Simulation summary

r²SCAN+rVV10 run on Fm-3m Pd(111) on I4/mmm In(110) finished: W_sep = 3.15 J/m2, d_min (film–substrate) = 2.58 Å, work function of Pd minus that of In = 1.18 eV
r2SCAN run on BaHfWO6 (P-1) finished: average volume per atom = 15.0 Å3/atom
HSE06 run on TlOsCl5 (#2) finished: calculated direct band gap = 1.51 eV
r2SCAN run on BaSrCu2S2F2 (P4mm) finished: shear modulus G = 33.3 GPa, Young's modulus E = 86.2 GPa, Poisson's ratio σ = 0.29, density = 5.28 g/cc, bulk modulus −V(∂P/∂V) = 70.0 GPa, Ranganathan–Ostoja-Starzewski anisotropy index = 0.40
HSE06 run on FrCuCoS2 (#119) finished: calculated direct band gap = 2.53 eV, calculated band-gap energy (incl. SOC) = 2.15 eV
r²SCAN+U+rVV10 run on rhombohedral CrCl3 finished: ΔHf = -1.43 eV atom⁻¹; vs observed: CrCl3 (hexagonal): formation enthalpy = -563.2 kJ/mol (298 K)
r²SCAN with HSE06 band edges run on ordered Ba0.5Sr0.5ZnOSe (#156), V_Zn defect, 1c site (2/3, 1/3, 0.77), most favorable growth conditions for the defect finished: defect formation energy at the valence band maximum (q = +4) = 0.81 eV, defect formation energy at the valence band maximum (q = +3) = 0.71 eV, defect formation energy at the valence band maximum (q = +2) = 0.90 eV, defect formation energy at the valence band maximum (q = +1) = 1.82 eV, defect formation energy at the valence band maximum (q = 0) = 2.13 eV, defect formation energy at the valence band maximum (q = -2) = 4.93 eV
r2SCAN run on GaRuSbO6 (P42nm) finished: formation energy relative to the convex hull = 9 meV atom⁻¹, energy of cohesion = 4.78 eV atom⁻¹, density = 6.67 g/cc, formation energy per atom including spin-orbit coupling = -1.584 eV atom⁻¹
CHGNet 0.3.0 (machine-learned potential) run on Na2Fe2OS2 (I4/mmm) finished: isotropic shear modulus μ (Hill approximation) = 9.89 GPa, Young's modulus (Voigt–Reuss–Hill average) = 27.86 GPa, single-crystal elastic constant C11 = 78.57 GPa, single-crystal elastic constant C12 = 72.45 GPa, single-crystal elastic constant C13 = 31.08 GPa, single-crystal elastic constant C33 = 56.21 GPa
r2SCAN run on YBiCu2O2S2 (P4mm) finished: maximum Pockels coefficient r_max = 14.1 pm/V, maximum electro-optic figure of merit n³r = 334 pm/V, maximum electro-optic figure of merit n³r/ε (ε along the field) = 8.16 pm/V
r2SCAN run on Y4MgRu2Ag (#166) finished: real part of the relative permittivity at 633 nm = 0.04, Im(ε) at 633 nm = 15
r²SCAN+rVV10 run on hexagonal Nb4AlC3 (0001) deposited on cubic LaRu2 (110), fit 2 finished: W_sep = 4.39 J/m2, d_min (film–substrate) = 2.42 Å, work function of Nb4AlC3 minus that of LaRu2 = 0.722 eV
r2SCAN run on Cs3Ca2I2Cl5 (I4/mmm) finished: density = 3.40 g/cc, energy above the lowest-energy combination of other phases = 0 meV atom⁻¹, energy of cohesion = 3.66 eV atom⁻¹
HSEsol run on CoB (#62) finished: average volume per atom = 7.3 Å3/atom; vs observed: volume = 7.86 Å³/atom (diffraction)
PBE0, Reuss's bound, as under hydrostatic pressure run on InVO4 (#63) finished: bulk modulus B = 85 GPa; vs observed: bulk modulus = 69 GPa (CrVO4-type)
r2SCAN run on Ag3SeS (#2) finished: Ag 4d partial density of states at the Fermi level per eV per Ag atom = 0.093, Se 4p partial density of states at the Fermi level per eV per Se atom = 0.35, S 3p partial density of states at the Fermi level per eV per S atom = 0.34